- C15 CaIr2 (Fd-3m): r²SCAN (remark: metallic, and in good metals electrons carry most of the heat) Pugh's ductility index (B/G) 2.47, longitudinal wave velocity 4.59 km/s, speed of sound (transverse waves) 2.35 km/s, average sound velocity 2.63 km/s, Debye characteristic temperature 300 K, theoretical minimum κ_L 0.76 W/m·K
- Mg3Ni3PdO8 (R-3m): r²SCAN+U stiffness matrix element C11 297 GPa, stiffness matrix element C12 102 GPa, stiffness matrix element C13 95.4 GPa, stiffness matrix element C33 283 GPa, stiffness matrix element C44 96.3 GPa, stiffness matrix element C14 -1.1 GPa
- CaMg3 (P63/mmc): DFT-LDA (remark: doubtful: it includes the strain energy of another functional's geometry) ΔE_f -0.06 eV/atom
- Nb4Co5Bi5 (I-4): r²SCAN (remark: without LO-TO splitting) maximum zone-center phonon frequency (no LO-TO splitting) 274 cm⁻¹
- Ba4Pd (I4/mmm): r²SCAN+rVV10 ΔE_f -0.25 eV/atom
- K2NaI2Br (Immm): r²SCAN lowest optical-branch frequency at the BZ center (negative for an imaginary mode) -62.62 cm⁻¹, relative permittivity ε_r (electronic contribution, averaged over directions) 2.737, zero-frequency electronic refractive index (directional average) 1.655
- VPt7 (I4/mmm): r²SCAN compression modulus 259 GPa
- NiSnSb (R-3m): SCAN (remark: doubtful: it includes the strain energy of another functional's geometry) ΔE_f -0.11 eV/atom
- Mg12In3Bi (P4/mmm), Pb substituting for Mg (site 1 of 5), 1 in 24: HSEsol near-Fermi-level density of states (DOS, window half-width ≈ 0.4 eV) 0.335 states/eV per atom
- Cd2Sn2As3P (C2): r²SCAN+SOC (remark: The undoped crystal's own electrons and holes change the coefficient by 10 μV/K or more up to 10¹⁸ per cm³ at 300 K, up to 10¹⁹ at 600 K and up to 10¹⁹ at 900 K, and the second set's often at heavier doping and lower temperature too. Those values, of which some even have their sign reversed, hang on the gap, and on giving electrons and holes the same relaxation time. r2SCAN usually makes a gap too narrow. HSE06 gives these bands a gap of 0.50 eV) S (undoped, third-best conducting axis, 300 K) -229 μV/K, S (undoped, third-best conducting axis, 600 K) -125 μV/K, S (undoped, third-best conducting axis, 900 K) -90 μV/K
- NbV2SiC4 (P3m1): PET-OMAD-S (machine-learned potential) lowest optical-branch frequency at the BZ center (negative for an imaginary mode) 83.06 cm⁻¹
- chalcopyrite ZnSnP2 (I-42d): r²SCAN+SOC Seebeck coefficient S of the undoped material at 900 K -257 μV/K
- Ra4ZrRu3O12 (R-3m): r²SCAN principal component of the electric field gradient at the zirconium site 1.95 ×10²¹ V/m², EFG asymmetry (Zr) 0.01, absolute value of the nuclear quadrupole coupling constant of zirconium 8.30 MHz, highest Zr NQR frequency 2.49 MHz
- non-crystalline GeSbSeS (atomic ratio Ge:Sb:Se:S = 23:29:24:24): r²SCAN+rVV10 (remark: a learned potential made the glass) electronic dielectric constant 11.3, static dielectric constant ε_0 23.6
- Ni4Co8Pd3Pt (P3m1): PET-OMat-S (machine-learned potential) atomic volume 12.2 Å³/atom
- Ba3Sn2P4 (P21/c), C dopant on a P site (C(P)), Wyckoff 4e, fractional coordinates (0.47, 0.07, 0.28), defect formation energy minimized over allowed chemical potentials: r²SCAN+rVV10 with HSE06 band edges midgap formation energy 2.92 eV
- RbKAuBi (P21/m): GGA-PBEsol (remark: doubtful) relative permittivity ε_r (electronic contribution, averaged over directions) 8.964, zero-frequency electronic refractive index (directional average) 2.994
- TaVSe4 (C2/m): r²SCAN+rVV10 largest magnetic moment from the spin density integrated over an atomic sphere 1.59 Bohr magnetons
- chalcopyrite CuInSe2(102) surface: r²SCAN+rVV10 surface energy 0.59 J m⁻²
- amorphous Si70Ti21Al9 oxide: r²SCAN+rVV10 (remark: a learned potential made the glass) c_v (harmonic, 500 K) 0.931 J g⁻¹ K⁻¹, c_v (harmonic, 600 K) 0.988 J g⁻¹ K⁻¹
- I41/amd Mo2N(101) on F-43m BP(110): r²SCAN+rVV10 smallest cross-interface atomic separation 2.28 Å, interface dipole -1.53 eV
- wurtzite ZnTe: HSE calculated lowest direct bandgap 2.33 eV, calculated band gap including spin-orbit coupling 2.02 eV; vs measured: ZnTe (P63mc): band gap 2.3 eV (nanostructure, micro-photoluminescence of single nanowires at room temperature)
- BaPd2In2 (P21/m): r²SCAN+rVV10 net spin moment 0.00 μB/atom
- MgGeAs2 (I-42d): r²SCAN atomic volume 24.7 Å³/atom